Computed values

PET-MAD-S 1.6 (machine-learned potential) predicts that In4N3P (space group Cm, no. 8) (+0.8% biaxial strain in the (001) plane) has a mean atomic volume of 18 Å3/atom. GGA-PBEsol gives Rh5Hf (space group Cmmm, no. 65) (at 2 GPa) a mean atomic volume of 14 Å3/atom. r²SCAN predicts that NaBeP (space group P63/mmc) has a mean atomic volume of 17 Å3/atom. HSE gives CoHfGe2 (space group P4/nmm, no. 129) a mean atomic volume of 16 Å3/atom. r2SCANh gives In3Ce (space group Pm-3m, no. 221) a mean atomic volume of 26 Å3/atom. As measured, In3Ce (Pm-3m) has a volume of 25.80 Å³/atom (diffraction). r²SCAN predicts that Co2Nb2BaAs4 (space group P-3m1, no. 164) has a mean atomic volume of 20 Å3/atom. HSE predicts that ZnAu2Sr2Si5 (space group Amm2, no. 38) (-1% uniaxial strain along [100]) has a mean atomic volume of 20 Å3/atom. r2SCAN+U predicts that MgMnV(PO4)2F2 (space group P1) has a mean atomic volume of 12 Å3/atom. GGA-PBEsol gives ZnHgCd2Te4 (space group P-4m2, no. 115) a mean atomic volume of 33 Å3/atom. r²SCAN gives Zn3PuAs3 (space group R-3, no. 148) a mean atomic volume of 22 Å3/atom. GGA-PBEsol gives CoP2 (space group P21/c, no. 14) a mean atomic volume of 13 Å3/atom. HISS gives MnB2GeO6 (space group R-3, no. 148) (spins alternating (0001) planes) a mean atomic volume of 9 Å3/atom.